Na2Zn(OH)4 in P21/c was studied in r2SCAN, harmonic, where its r2SCAN vibrational entropy at 298 K equals 197 J/(mol K), its ω$_{min}$ at cell-doubling q-points (r2SCAN, negative if imaginary) equals 46 cm^-1, its r2SCAN maximum zone-center phonon frequency without the nonanalytic correction equals 3751 cm^-1, its avg. phonon freq. (DFT, r2SCAN) equals 787 cm^-1, its DFT-r2SCAN zero point energy equals 146.3 meV per atom and its r2SCAN most negative phonon frequency (0 if no imaginary modes) equals 0 cm^-1.
Within a learned potential, harmonic, at constant volume, on a structure that the potential relaxed and DFT didn't, Li$_2$ScRhSi$_2$ in P$\bar{1}$ is found to have a lattice specific heat C$_v$ at 298 K (harmonic phonons, ML potential) of 129.0 J/(mol K).
Within a learned potential, harmonic, at constant volume, on a structure that the potential relaxed and DFT didn't, AuScF$_6$ in P$\bar{1}$ is found to have a lattice specific heat C$_v$ at 298 K (harmonic phonons, ML potential) of 164.0 J/(mol K).
Nd$_3$MgO in Pm$\bar{3}$m was studied in PET-OMat, quasi-harmonic to first order, at constant pressure, on a structure that the potential relaxed and DFT didn't, where its constant-pressure heat capacity at 300 K from a machine-learning potential equals 119.5 J/(mol K).
ThCr2Si2-type KNi2Se2 in I4/mmm was studied in PBEsol+DMFT at 600 K with a fixed double counting, where its spectral weight on magnetic ions normalised to the total at the poorer edge of the DMFT energy gap, assigned 0 if there is no gap or a broad band sets it equals 0.0 % and its electronic heat capacity coefficient by DMFT equals 27.0 mJ/(mol K²). Experiment gives it a Sommerfeld coefficient of 44 mJ/(mol K²) (with a mass enhanced only at low temperatures, from 2 to 10 K, by heat capacity, on a powder).
Within a learned potential, quasi-harmonic to first order, at constant pressure, on a structure that the potential relaxed and DFT didn't, layered LiVO$_2$ in R$\bar{3}$m is found to have a constant-pressure heat capacity at 300 K from a machine-learning potential of 79.6 J/(mol K).
LiBaSb in P6$_3$/mmc was studied in r2SCAN, harmonic, at constant volume, where its r²SCAN-calculated harmonic lattice heat capacity C$_v$ at 298 K equals 70.2 J/(mol K).
RhNiAl$_2$ in P4/mmm was studied in PBEsol, where its wavenumber of the lowest-lying optical phonon at the Brillouin zone centre (negative if imaginary) equals 154.4 cm^-1, its isotropically averaged linear thermal expansion coefficient (TEC) at 300 K equals 10.33 ppm/K, its average Grüneisen parameter at 300 K equals 1.968, its C$_p$ at 300 K equals 91.84 J/(mol K) and its entropy at 298.15 K equals 103.20 J/(mol K).
CdGeN2 in R-3m was studied in PBEsol, where its entropy at 298.15 K equals 87.52 J/(mol K).
CoSb$_2$O$_6$ in P$\bar{3}$1m was studied in PBEsol, harmonic, where its harmonic lattice entropy at 298 K from PBEsol phonons equals 165.6 J/(mol K), its PBEsol-calculated frequency of the lowest-lying cell-doubling phonon (negative for an unstable mode) equals 76 cm^-1, its PBEsol wavenumber of the highest mode at q = 0 with no LO-TO correction equals 613 cm^-1, its average phonon frequency (PBEsol) equals 366 cm^-1, its PBEsol zero-point energy equals 68.1 meV per atom and its top-to-bottom frequency ratio of the lowest-lying gap in the PBEsol phonon spectrum (1 when there is no gap) equals 1.13.
LiScAl6 in Fm-3m was studied in PET-OMAD-S (machine-learned potential), where its isotropically averaged linear thermal expansion coefficient (TEC) at 300 K equals 15.74 ppm/K, its average Grüneisen parameter at 300 K equals 1.518, its C$_p$ at 300 K equals 182.08 J/(mol K) and its entropy at 298.15 K equals 192.32 J/(mol K).
B1 RbF was studied in PBE, where its isotropically averaged linear thermal expansion coefficient (TEC) at 300 K equals 38.30 ppm/K, its average Grüneisen parameter at 300 K equals 1.700, its C$_p$ at 300 K equals 51.14 J/(mol K) and its entropy at 298.15 K equals 83.28 J/(mol K). In the lab, it shows a linear thermal expansion coefficient of 34 10⁻⁶/K (NaCl structure, 298 K, dilatometer), a Grüneisen parameter of 1.4 (NaCl structure, from thermal data), a heat capacity of 12.062 cal/(mol K) (298 K) and a standard entropy of 18 cal/(mol K) (298 K).